DFT results

Li4CaMg2Ge2N6 (P-1); PBEsol ΔSCF, scaled to measurement; predicted lowest Ce³⁺ 4f → 5d excitation energy 2.15 eV